Experimentally, Na2SrSnS4 (trigonal, R3c) has a density of 3.248 g/cm³ (calculated from X-ray cell). r2SCAN+rVV10 gives Na2SrSnS4 in Fmm2 a crystallographic density Dx of 3.40 g/cc, an energy above the convex hull of competing phases of 48 meV per atom and a crystal binding energy relative to isolated atoms of 3.86 eV/atom.

r2SCAN+U predicts that Cu3Fe5O12 in Im-3 has an average volume per atom of 9.8 A^3/atom.

DFT-PBE predicts that Co3NiAl4 in Im-3m (remark: doubtful: it includes the strain energy of another functional's geometry) has an E_form of -0.58 eV/atom.

DFT-PBEsol predicts that HfMoTi2N4 in I-4m2 has a crystallographic density Dx of 8.845 g/cc, a mean NN distance of 2.110 Å, a unit cell dimension a of 4.319 Å, a cell length c of 8.578 Å and a ⟨d⟩ from the Mo site to its 6 NNs of 2.173 Å.

r2SCAN with the coupling to phonons predicts that ZrTi2Ga4 in I4/mmm has a r2SCAN Sommerfeld coefficient of 14.26 mJ/(mol K²).

DFT-PBEsol gives MgZn4S5 in R3m (-3% biaxial strain in the (0001) plane) a unit cell dimension a of 3.708 Å, a cell length c of 48.04 Å, a crystallographic density Dx of 3.885 g/cc, a mean NN distance of 2.305 Å, a distance from sulfur to the closest atom in its first coordination shell of 2.296 Å and a longest S–neighbour distance in the first coordination sphere of 2.444 Å.

Measurements on WC (P-6m2) find a mean surface energy of 2.8 J/m². r2SCAN+rVV10 predicts that the (10-10) surface of hexagonal WC in P-6m2 has a specific surface energy of 4.35 J/m².

DFT-r2SCAN predicts that BaGaHfN3 in Cmcm has a magnetic moment per atom of 0.00 μB/atom.

DFT-HSE06 gives Ca2BeWN4 in I-4 a calculated lowest direct bandgap of 4.12 eV.

When BaSi2 (Pnma) is measured, the bulk modulus is 27.9 GPa. PBEsol, Reuss's bound at 300 K gives EuGe2-type BaSi2 a BR (300 K, PBEsol) of 53.4 GPa.

DFT-PBEsol predicts that AlBN2 in P-4m2 (+3% shear strain between [001] and [100]) has a me* of 0.41 mₑ.

DFT (LDA) gives Pb on the Ga site in In3GaO6 in R3 (1 in 4) (remark: doubtful) a total spin magnetic moment of the cell of 0.401 Bohr magnetons and a max. atomic spin moment ms of 0.076 Bohr magnetons.

DFT-r2SCAN gives Nd2CuZn in Fm-3m a shear modulus of 26 GPa and a Young's modulus E of 68 GPa.

PBEsol+DMFT at 600 K with J = 0.35 eV, paramagnetic gives post-perovskite CaRhO3 (j: 0.35, double counting: following, kelvin: 600) an energy gap from paramagnetic DMFT of 0.0 eV, an effective mass enhancement from dynamical mean-field theory of 1.7, a Sommerfeld constant per formula unit calculated within DMFT of 20.8 mJ/(mol K²), a DMFT long-time local moment along one axis in the paramagnetic state, maximum over sites of 0.5 Bohr magnetons and a largest DMFT instantaneous local moment m_inst along the spin quantisation axis of 1.34 Bohr magnetons.

DFT-PBEsol predicts that B2 LiMg in Pm-3m (remark: without LO-TO splitting) has a maximum zone-center phonon frequency (no LO-TO splitting) of 326 cm-1.

DFT-PBE predicts that CeIr3 in Pm-3m has an E_form of -0.52 eV/atom.